Simulation summary

| Crystal | Space group | Method | Remark | Highest phonon wavenumber at q = 0 (without LO–TO splitting) [1/cm] | measured |
|---|---|---|---|---|---|
| infinite-layer SrCuO$_{2}$ | P4/mmm | DFT-PBEsol | without LO-TO splitting | 518 | SrCuO2 (Cmcm): highest zone-centre phonon = 580 cm⁻¹ (single crystal, polarized far-infrared reflectivity fit) |